formula & symmetry & system & measured & theory & remark & result \\
\hline
Sc₃Ti₂NbN₆ & #12 & - & - & r2SCAN & metallic, and in good metals electrons carry most of the heat & B/G 1.41; longitudinal wave speed c_L 9.69 km s⁻¹; transverse sound velocity 5.85 km s⁻¹; Debye-averaged speed of sound 6.47 km s⁻¹; Debye temperature 880 K; minimum lattice thermal conductivity 2.5 W/m-K \\
hexagonal HfB₂(10-11) on half-Heusler TaRuSb(110) & - & - & - & r2SCAN+rVV10 with HSE06 band edges & this method failed a lab check: a barrier's change between two metals on one substrate & electron barrier height 0.73 eV; hole barrier height 0.52 eV \\
NbZrVS₆ & #156 & - & - & rev-vdW-DF2 & - & net magnetization 0.12 μB per atom \\
hexagonal BiPO₄ & #152 & - & - & r2SCAN shifted to the HSE06 gap+SOC & - & RI at 589 nm (polarization ⊥ c) 1.88; n_c(589 nm) 1.94 \\
Eu₃Co₂H₁₂ & #164 & - & - & r2SCAN & - & net magnetization 1.24 μB per atom \\
θ-Al2O3 & C2/m & - & band gap 7.4 eV (θ) & DD-r2SCANH & - & computed bandgap 8.46 eV \\
LiFe₂F₆ & #102 & - & - & r2SCAN+U & - & energy above the ground-state hull 0.0 meV per atom; ρ_calc 3.82 g cm⁻³ \\
FeAl₂SnO₆ & #1 & - & - & r2SCAN+U & - & G 94.8 GPa; modulus of elasticity 246 GPa; Poisson's ratio σ 0.30; ρ_calc 5.45 g cm⁻³; inverse volume compressibility 198 GPa; universal elastic anisotropy (A_U) 0.60 \\
Cu3Au-type ScIr₃ (1 1 0) & - & - & - & r2SCAN+rVV10 & - & WF 4.50 eV \\
NiPt₂Se₆ & #12 & for T = 600 K & - & r2SCAN+rVV10 & - & κ_L,a 1.1 W/m-K; lattice thermal conductivity along the b axis 21 W/m-K; lattice thermal conductivity κ_l in the c direction 11 W/m-K \\
GeNTe & Cm & - & - & r2SCAN & - & r2SCAN band gap without spin-orbit coupling 1.28 eV \\
Ir₆In₅B₂ & #189 & - & - & r2SCAN & - & R at λ = 450 nm 42 %; R at λ = 550 nm 48 %; R at λ = 633 nm 47 %; R at λ = 650 nm 47 % \\
Hf₃Pd₄Si₄ & #71 & - & - & r2SCAN & metallic, and in good metals electrons carry most of the heat & B/G 1.95; longitudinal wave speed c_L 5.47 km s⁻¹; transverse sound velocity 3.02 km s⁻¹; Debye-averaged speed of sound 3.36 km s⁻¹; Debye temperature 398 K; minimum lattice thermal conductivity 1.0 W/m-K \\
C15 CaAl₂ & - & - & volume 21.49 Å³/atom (diffraction) & r2SCAN+D4 & - & volume per atom 21.0 Å³/atom \\
BaAl2Ge2O8 & C2/c & F on O's site, site 8f at 0.05 0.12 0.99, in the growth that favours it most & - & r2SCAN with HSE06 band edges & - & E_f(q = +1, E_F = E_VBM) -2.12 eV; E_f(q = 0, E_F = E_VBM) 2.02 eV; E_f(q = -1, E_F = E_VBM) 5.93 eV \\
Sc₃ZrIr₄ & #166 & - & - & r2SCAN & - & shortest Sc–Ir bond length 2.78 angstrom; shortest Zr–Ir bond length 2.79 angstrom \\
SrCaS₆ & #5 & - & - & r2SCAN shifted to the HSE06 gap & - & computed optical absorption onset relative to E_g 0.36 eV; threshold energy for direct absorption of 10 per micrometer 3.24 eV; linear absorption coefficient (direct transitions, 589 nm) 0.42 per μm; maximum theoretical PV efficiency for a 0.5-micrometer-thick absorber (direct absorption only) 14.7 % \\
Y7As3Se6 & R-3 & - & - & r2SCAN & another defect is cheaper & lowest energy change on exchanging the positions of two dissimilar atoms 11.36 eV \\
Na₅SiP₃ & #14 & - & - & r2SCAN & - & elastic constant C44 20.8 GPa; elastic constant C55 19.8 GPa; elastic constant C66 25.0 GPa; elastic constant C15 2.5 GPa; elastic constant C25 -1.2 GPa; elastic constant C35 -10.1 GPa \\
GdReB₄ & #55 & - & - & r2SCAN & - & per-atom electron population of the occupied Gd(5d) states 2.1; DOS-weighted average of E − E_F over occupied Gd 5d states -4.30 eV; per-atom electron population of the occupied Gd(4f) states 7.1; DOS-weighted average of E − E_F over occupied Gd 4f states -4.66 eV; per-atom electron population of the occupied Re(5d) states 5.7; DOS-weighted average of E − E_F over occupied Re 5d states -3.63 eV \\
ScSe₂S & #63 & - & - & r2SCAN+rVV10 & - & unscreened Drude plasma energy 7.45 eV; minimum principal-axis bare plasma energy ħω_p,min 0.37 eV; energy of the lowest-lying plasmon 19.58 eV; LSPR quality factor −ε′/ε″ (λ = 633 nm) 2.1; solar absorptance of an opaque sample 37 % \\
Sc2SeS2 & Immm & Se on S's site, in the growth that favours it most & - & r2SCAN with HSE06 band edges & - & defect formation energy at mid-gap 0.06 eV \\
HoAgSn & #186 & holes & - & r2SCAN+SOC & The undoped crystal's own electrons and holes change the coefficient by 10 μV/K or more up to 10²⁰ per cm³ at 300 K, up to 10²⁰ at 600 K and up to 10²¹ at 900 K, and the second set's often at heavier doping and lower temperature too. Those values, of which some even have their sign reversed, hang on the overlap, and on giving electrons and holes the same relaxation time. r2SCAN can close a real gap. In the DFT code and without spin-orbit coupling, HSE06 gives these bands no gap & thermoelectric power (TEP) at 300 K with doping of 1e+18 per cubic centimetre -14 μV K⁻¹; thermoelectric power (TEP) at 300 K with doping of 1e+19 per cubic centimetre -14 μV K⁻¹; thermoelectric power (TEP) at 300 K with doping of 1e+20 per cubic centimetre -14 μV K⁻¹; thermoelectric power (TEP) at 300 K with doping of 1e+21 per cubic centimetre 8 μV K⁻¹ \\
Ti₄MnAl₃ & #123 & - & - & r2SCAN & - & Ti 3d projected DOS at the Fermi level (states/eV per Ti atom) 1.18; Mn 3d projected DOS at the Fermi level (states/eV per Mn atom) 0.31; Al 3p projected DOS at the Fermi level (states/eV per Al atom) 0.20 \\
γ-Si₃N₄ (3 1 0) & - & - & Si3N4 (phase not stated): mean surface energy 1.8 J/m² (clean powder) & r2SCAN & - & surface energy σ 3.06 J m⁻² \\
monoclinic ZnAs₂ & - & - & band gap 1.05 eV (monoclinic, exciton optical spectroscopy) & HSE12 & - & computed direct gap E_g,dir 1.167 eV \\
NiPS₃ & #148 & for T = 300 K & - & r2SCAN+rVV10 & - & v_median of heat carriers along the axis of smallest κ 2.0 km s⁻¹; median lifetime of heat-carrying phonons along the direction of lowest thermal conductivity 38 ps \\
SrCu₂SiSe₄ & #121 & - & - & BEEF-vdW & - & ΔH_f -0.73 eV per atom \\
C₄H₁₀N₂O₁₀Zn & #15 & - & - & r2SCAN+rVV10 & - & average atomic basin volume of nitrogen from Bader analysis 6.1 Å3; average atomic basin volume of hydrogen from Bader analysis 4.3 Å3; average atomic basin volume of zinc from Bader analysis 8.7 Å3; average atomic basin volume of carbon from Bader analysis 6.8 Å3; average atomic basin volume of oxygen from Bader analysis 14.3 Å3 \\
Ba3CaGe2O8 & P-3m1 & - & - & r2SCAN & - & volume per atom 16.1 Å³/atom \\
Ca3Pd2Zn9 & Immm & - & - & r2SCAN & - & interband ε_2 at 0.5 eV 109; interband ε_2 at 0.75 eV 64; interband ε_2 at 1 eV 43; interband ε_2 at 1.25 eV 30; interband ε_2 at 1.5 eV 22; interband ε_2 at 2 eV 13 \\
InP & - & - & shear modulus 36.5 GPa (zincblende, isotropic polycrystal average), Young's modulus 86 GPa, C11 102.2 GPa (single crystal, 298 K), C12 57.6 GPa (cubic ZnS structure), C44 45.6 GPa (298 K) & PBEsol & - & VRH shear modulus G 32.37 GPa; E_VRH 83.59 GPa; stiffness matrix element C11 94.55 GPa; stiffness matrix element C12 52.78 GPa; stiffness matrix element C44 43.43 GPa \\